| compound | space group | case | theory | remark | result | expt. |
|---|---|---|---|---|---|---|
| tetragonal KMnF₅ | P4/m | - | r2SCAN+U | - | ρ_calc 2.95 g/cm3; signed distance to the hull of all other phases (positive above) 48 meV/atom | - |
| orthorhombic manganese monoboride | Cmcm | - | r2SCAN | - | site magnetic moment (max.) 2.16 μB; magnetization 1.46 T; Fermi-level spin polarization magnitude 8 %; FM stabilisation energy against the most favourable competing order 5.4 meV per magnetic atom | saturation moment per atom = 0.77 μB (10 K, vibrating-sample magnetometry) |
| tetragonal CuNiMnIn | P4/mmm | superlattice period 2 + 2 | PET-OMat-S (machine-learned potential) | - | G_Hill 28.48 GPa; polycrystalline Young's modulus (Hill) 79.08 GPa; isotropic Poisson ratio (VRH) 0.388; longitudinal wave velocity of the polycrystalline aggregate 4.285 km/s; shear sound speed (polycrystalline) 1.831 km/s; θ_D^el 254.0 K | - |
| tetragonal Li₂HgGeO₄ | I4̄2m | - | PBEsol | - | volume 11.8 Å3/atom | - |
| rhombohedral RbZr₃C₂O₂ | R3̄m | wavelength: 633, thickness: 10 | PBEsol | - | colour coordinate b* 0.00; C*_ab 16; α_sol (flat surface) 60 %; luminous transmittance in daylight (10 nm film) 62 %; spectral width of the hyperbolic region 0.88 eV; reflectance difference between polarizations at 633 nm 9 points | - |
| tetragonal Sn₂GeSi | P4̄m2 | uniaxial strain ∥ [001]: +2% | LDA | - | volume 26.8 Å3/atom | - |
| ZnCSe3 | R-3c | - | PBEsol | without LO-TO splitting | ω_max(Γ) 783 1/cm | - |
| hexagonal Nb₂PTe₂ | P6₃/mmc | - | r2SCAN+rVV10 | - | spin polarization P of the electric current (P < 0 for minority spin) -20 %; rms electron velocity at the Fermi level 3.16 10⁵ m/s; lowest intraband plasma frequency over all polarization directions 1.25 eV; bulk resistivity times mean free path, ρ_0λ 23.8 10⁻¹⁶ Ω m²; (ρλ)_min (best transport axis) 17.5 10⁻¹⁶ Ω m²; resistivity scaling figure of merit ρ_0 × λ (worst axis) 85.7 10⁻¹⁶ Ω m² | - |